K2TlAgBr5 [Cmc21] by r2SCAN+rVV10 => calculated band gap 0.10 eV
Ta5Ru6Zn [Cmmm] by DFT-r2SCAN => wavelength (dip in reflectance) 620 nm, reflectance (dip in reflectance) 51 %
RbLa₃F₁₀ [Fm3̄m] by DFT-r2SCAN => energy above hull 30 meV/atom, cohesive energy 5.79 eV/atom, density 4.89 g/cm³
kesterite AgCuZnSnSe₄ by r2SCAN+rVV10 (remark: may be too low, without LO-TO splitting) => highest phonon frequency 232 cm-1
a-Al₂HfO₅, iodine dopant on an oxygen site, site-to-site average by DFT-HSE06 (remark: this method failed its lab check; a learned potential made the glass) => transition level above valence band (0/-1) 4.84 eV, transition level below conduction band (0/-1) 0.89 eV, transition level above valence band (+1/-1) 4.85 eV, transition level below conduction band (+1/-1) 0.88 eV
HfWSi [Pnma] by r2SCAN with the coupling to phonons => Sommerfeld coefficient γ in r2SCAN 3.43 mJ/(mol K²)
Cu2MgGeSe4 [Pmn21] by DFT-HSE06 => calculated band gap 1.40 eV
YScSb2 [Pmmn] by r2SCAN+rVV10 => colour CIELAB (L*) 71, colour CIELAB (a*) 1, colour CIELAB (b*) 0.00, colour CIELAB (C*) 1
monoclinic ZrO₂, defect pair of a strontium dopant on a zirconium site and fluorine at an interstitial site by DFT-HSE06 (remark: Sr_Zr–F_i(0) can rearrange into a lower defect; the host may rearrange around Sr_Zr–F_i(0); Sr_Zr–F_i can rearrange into a lower defect; shallow levels aren't counted) => highest stable charge 0 e
AlHf4N3 [Pm-3m] by DFT-r2SCAN => net magnetic moment 0.00 μB per atom
Y₅AgSe₄ [C2/m] by DFT-r2SCAN => nearest neighbours (Ag–Y) 2.87 Å, nearest neighbours (Y–Se) 2.88 Å
LiHg₂AlO₄ [P2/c], pH: 7 by a Pourbaix diagram (r2SCAN, with tabulated energies of ions and oxides) => driving force to decompose in water at pH 7 and 1.23 V 0.22 eV per atom, share of its atoms other than O and H that dissolve or leave as gas at pH 7 and 1.23 V 75 %